Simulation summary

Within PET-OMAD-S (machine-learned potential), hexagonal LiIr intermetallic (P-6m2) (remark: without LO-TO splitting) is found to have a maximum zone-center phonon frequency (no LO-TO splitting) of 452 cm⁻¹.
Within rev-vdW-DF2, InPO3 (R3m) (-0.75% uniaxial strain along [11-20]) is found to have a total energy per atom referenced to zero strain of 0.327 meV atom⁻¹ and a uniaxial tensile stress (negative in compression) of -0.907 GPa.
Within r2SCAN, cubic BaSrBiScO6 (F-43m) is found to have a formation energy from the elements of -2.6 eV/atom.
Experiment gives NaNbO2 (P63/mmc) a = 2.955, c = 11.647 Å (diffraction). Within PBEsol, hexagonal NaNbO2 (sodium niobium oxide) (P63/mmc) is found to have a mass per unit volume of 5.561 g/cc, a mean NN distance of 2.197 angstrom, a unit-cell parameter a of 2.931 angstrom, a lattice constant c of 11.87 angstrom and a ⟨d⟩ from the O site to its 6 NNs of 2.255 angstrom.
brucite MgH2O2 (+0.5% uniaxial strain parallel to [11-20]) was studied in HSE06, where its calculated energy gap equals 6.4 eV.
Within r2SCAN, Y3AsS2 (Immm) is found to have a formation energy from the elements of -2.1 eV/atom.
trigonal Au3InBi2 intermetallic (P3m1) was studied in r2SCAN, where its mass per unit volume equals 12.36 g/cc, its decomposition energy (negative if stable) equals 30 meV atom⁻¹, its cohesive energy per atom equals 2.94 eV/atom and its density of states at the Fermi level equals 0.41 per eV per atom.
orthorhombic UVB4 (uranium vanadium boride) (Cmmm) was studied in r2SCAN, where its mass per unit volume equals 9.15 g/cc, its decomposition energy (negative if stable) equals 37 meV atom⁻¹, its cohesive energy per atom equals 6.52 eV/atom and its density of states at the Fermi level equals 0.48 per eV per atom.